Computed values

According to PET-OMAD, harmonic, at constant volume, on a structure that the potential relaxed and DFT didn't, CuPSe$_{3}$ [P$\bar{3}$1m, no. 162] (element: Cu) has a harmonic heat capacity at 298 K by a learned potential of 116.0 J/(mol K).
At the r2SCAN, harmonic level, rubidium tetrafluoroborate (RbBF4) [R3m, no. 160] shows an upper edge divided by lower edge of the lowest-frequency gap in the r2SCAN phonon spectrum (set to 1 without a gap) of 2.33, a vibrational zero-point energy at the r²SCAN level of 71.5 meV atom⁻¹, a r²SCAN-calculated S$_{vib}$ at 298 K of 181.2 J/(mol K) and a harmonic vibrational heat capacity at 298 K calculated with r2SCAN of 108.6 J/(mol K).
At the PBE level, rock-salt NaF [Fm-3m] shows a direction-averaged CLTE at room temperature of 33.82 ppm/°C, a mean Gruneisen parameter ⟨γ⟩ (300 K) of 1.578, an isobaric heat capacity C$_{p}$ at room temperature of 47.78 J/(mol K) and a 298.15 K entropy of 53.60 J/(mol K). As measured, it has a linear thermal expansion coefficient of 36 10⁻⁶/K (NaCl type), a Grüneisen parameter of 1.5 (295 K, quoted experimental value), a heat capacity of 46.85 J/(mol K) (298 K) and a standard entropy of 51.5 J/(mol K) (298.15 K).
At the r2SCAN, harmonic level, TaOsSb [F$\bar{4}$3m, no. 216] (element: Sb) shows an upper edge divided by lower edge of the lowest-frequency gap in the r2SCAN phonon spectrum (set to 1 without a gap) of 1, a vibrational zero-point energy at the r²SCAN level of 29.4 meV atom⁻¹, a r²SCAN-calculated S$_{vib}$ at 298 K of 101.1 J/(mol K), a harmonic vibrational heat capacity at 298 K calculated with r2SCAN of 71.1 J/(mol K), a r2SCAN Sb-projected mean phonon frequency ⟨ω⟩ of 170 cm-1 and a one-dimensional root-mean-square displacement of antimony at 298 K from r2SCAN of 0.059 Å.
According to a learned potential, quasi-harmonic to first order, at constant pressure, on a structure that the potential relaxed and DFT didn't, BaPt$_{4}$Ge$_{12}$ [Im$\bar{3}$, no. 204] has a heat capacity at constant pressure at 300 K by a learned potential of 411 J/(mol K).
According to PBE, AuIn$_{2}$ [Fm$\bar{3}$m, no. 225] has a direction-averaged CLTE at room temperature of 22.51 ppm/°C, a mean Gruneisen parameter ⟨γ⟩ (300 K) of 2.166, an isobaric heat capacity C$_{p}$ at room temperature of 77.67 J/(mol K) and a 298.15 K entropy of 148.98 J/(mol K).
According to PET-MAD corrected by r2SCAN, by thermodynamic integration, SrAc$_{2}$Sc$_{2}$O$_{7}$ [I4/mmm, no. 139] has a m.p. of 2021 K, an enthalpy of fusion from a DFT-corrected potential of 263 kJ/mol and a volume change on melting (DFT-corrected potential) of 14.0 %.
According to PBEsol+DMFT at 600 K with a fixed double counting, thiospinel nickel cobalt sulfide (NiCo2S4) has a magnetic-ion character at the poorer band edge in DMFT, set to 0 if gapless or if a wide band determines the gap of 0.0 % and an electronic heat capacity coefficient by DMFT of 9.8 mJ/(mol K²).
At the PBEsol level, SrCu$_{2}$Se$_{2}$ [I4/mmm, no. 139] shows a 298.15 K entropy of 213.80 J/(mol K).
At the r2SCAN+U, quasi-harmonic to first order, at constant pressure level, MnB$_{2}$O$_{4}$ [I$\bar{4}$, no. 82] shows a r2SCAN+U isobaric heat capacity at room temperature of 98.0 J/(mol K).
According to r2SCAN, harmonic, KCuSe [P6$_{3}$/mmc, no. 194] (element: Cu) has an upper edge divided by lower edge of the lowest-frequency gap in the r2SCAN phonon spectrum (set to 1 without a gap) of 1, a vibrational zero-point energy at the r²SCAN level of 23.5 meV atom⁻¹, a r²SCAN-calculated S$_{vib}$ at 298 K of 119.1 J/(mol K), a r2SCAN Cu-projected mean phonon frequency ⟨ω⟩ of 126 cm-1, a ⟨F⟩_Cu (r²SCAN) of 68 N/m and a one-dimensional root-mean-square displacement of copper at 0 K from r2SCAN of 0.0503 Å.
At the PET-MAD, by thermodynamic integration level, Th2RuSi3 [Fmmm] shows a m.p. (universal ML force field) of 1812 K, a latent heat of fusion (universal MLIP) of 172.8 kJ/mol and a volume change on melting (universal potential) of 5.1 %.
At the PBEsol level, mercury telluride (HgTe) [F$\bar{4}$3m, no. 216] shows a mean Gruneisen parameter ⟨γ⟩ (300 K) of 0.603, an isobaric heat capacity C$_{p}$ at room temperature of 49.14 J/(mol K) and a 298.15 K entropy of 106.26 J/(mol K). Measurements on it find a Grüneisen parameter of -1.2 (zincblende, low-temperature limit, from thermal expansion), a heat capacity of 53.8 J/(mol K) (300 K) and a standard entropy of 27 cal/(mol K) (298 K).
At the a learned potential, harmonic, on a structure that the potential relaxed and DFT didn't level, RbYS$_{2}$ [R3m, no. 160] shows an ω$_{upper}$/ω$_{lower}$ of the lowest phonon gap (MLIP, 1 if none) of 1.11, a zero-point energy from a machine-learned potential of 31.8 meV atom⁻¹ and a vibrational entropy at 298 K from a machine-learning potential of 134.8 J/(mol K).
At the PET-MAD, harmonic, on a structure that the potential relaxed and DFT didn't level, Rh$_{3}$Sn [Pm$\bar{3}$m, no. 221] shows an ω$_{upper}$/ω$_{lower}$ of the lowest phonon gap (MLIP, 1 if none) of 1, a zero-point energy from a machine-learned potential of 27.0 meV atom⁻¹ and a vibrational entropy at 298 K from a machine-learning potential of 144.0 J/(mol K).
According to PBEsol, magnesium oxide (MgO) [Fm$\bar{3}$m, no. 225] has a mean electronic dielectric constant ε$_{∞}$ of 3.164, a direction-averaged CLTE at room temperature of 10.73 ppm/°C, a mean Gruneisen parameter ⟨γ⟩ (300 K) of 1.570, an isobaric heat capacity C$_{p}$ at room temperature of 37.70 J/(mol K), a 298.15 K entropy of 27.48 J/(mol K) and a static refractive index n(0) averaged over directions of 1.779. Experimentally, it has an electronic permittivity of 2.94 (rocksalt), a linear thermal expansion coefficient of 13.5 10⁻⁶/K (mean value), a Grüneisen parameter of 1.54 (300 K, from measured expansion), a heat capacity of 37.15 J/(mol K) (periclase, 298 K), a standard entropy of 6.44 cal/(mol K) (periclase, 298 K) and a refractive index of 1.7 (approximate).